First-principles data

| formula | symmetry | case | experiment | functional | harmonic heat capacity C<sub>V</sub> at 298 K (r2SCAN) [J/(mol K)] |
|---|---|---|---|---|---|
| tetragonal Ni<sub>7</sub>SbAs<sub>2</sub> | I4/mmm | - | - | r2SCAN+rVV10, harmonic, at constant volume | 233 |
| orthorhombic Sc<sub>4</sub>SnS<sub>2</sub> | Cmcm | - | - | r2SCAN, harmonic, at constant volume | 158.2 |
| trigonal Ca<sub>3</sub>Al<sub>3</sub>NbSi<sub>2</sub>O<sub>14</sub> | P321 | element: Ca | - | r2SCAN, harmonic, at constant volume | 393 |
| PbThMo10Re2Se6S10 | P-1 | element: Th | - | r2SCAN, harmonic, at constant volume | 669 |
| cubic Mg<sub>6</sub>NiO<sub>8</sub> | Fm-3m | - | - | r2SCAN, harmonic, at constant volume | 267 |
| Hf2TiO6 | Pbcn | - | - | r2SCAN, harmonic, at constant volume | 169.2 |
| LiBC | P63/mmc | - | - | r2SCAN, harmonic, at constant volume | 39.0 |
| Ba4Be4Si19 | I-43m | element: Ba | - | r2SCAN, harmonic, at constant volume | 559 |
| cubic Cu<sub>4</sub>Zn<sub>3</sub>Al | Im-3m | - | - | r2SCAN, harmonic, at constant volume | 188.0 |
| triclinic Tm<sub>7</sub>TiTa<sub>8</sub>C<sub>16</sub> | P-1 | - | - | r2SCAN, harmonic, at constant volume | 608 |
| hexagonal Ag<sub>3</sub>Al | P6<sub>3</sub>/mmc | - | Ag3Al (P4332): heat capacity = 102 J/(mol K) (288 to 373 K) | r2SCAN, harmonic, at constant volume | 96.4 |
| orthorhombic Y<sub>5</sub>Se<sub>3</sub> | Pnma | - | - | r2SCAN, harmonic, at constant volume | 192.8 |
| CaNiCo2O6 | Cm | - | - | r2SCAN, harmonic, at constant volume | 172 |
| Sc6SbO12 | R-3 | - | - | r2SCAN, harmonic, at constant volume | 367 |
| trigonal Ba<sub>2</sub>H<sub>3</sub>I | P-3m1 | element: H | - | r2SCAN, harmonic, at constant volume | 105.0 |
| MgHf3N4 | R-3m | element: Mg | - | r2SCAN, harmonic, at constant volume | 156.0 |
| hexagonal WSi<sub>2</sub>N<sub>4</sub> | P-6m2 | - | - | r2SCAN+rVV10, harmonic, at constant volume | 97.3 |
| LaNiCuSn2 | P4/nmm | - | - | r2SCAN, harmonic, at constant volume | 120.0 |
| tetragonal CaSO<sub>4</sub> | I-42m | - | CaSO4 (anhydrous, Cmcm): heat capacity = 99.6 J/(mol K) (298 K) | r2SCAN+rVV10, harmonic, at constant volume | 97.8 |
| hexagonal Ta<sub>2</sub>N | P-31m | - | Ta2N (P63/mmc): heat capacity = 67.8 J/(mol K) (300 K, bulk material) | r2SCAN, harmonic, at constant volume | 60.9 |
| wurtsalt ZnZrN2 | P3m1 | element: Zn | - | r2SCAN, harmonic, at constant volume | 77.6 |
| PtAu2Al6 | Immm | - | - | r2SCAN, harmonic, at constant volume | 204.3 |
| K2ZnS2 | Ibam | - | - | r2SCAN, harmonic, at constant volume | 118.0 |
| CTGS (Ca<sub>3</sub>Ga<sub>3</sub>TaSi<sub>2</sub>O<sub>14</sub>) | - | - | heat capacity = 450.6 J/(mol K) (single crystal, 300 K) | r2SCAN, harmonic, at constant volume | 412 |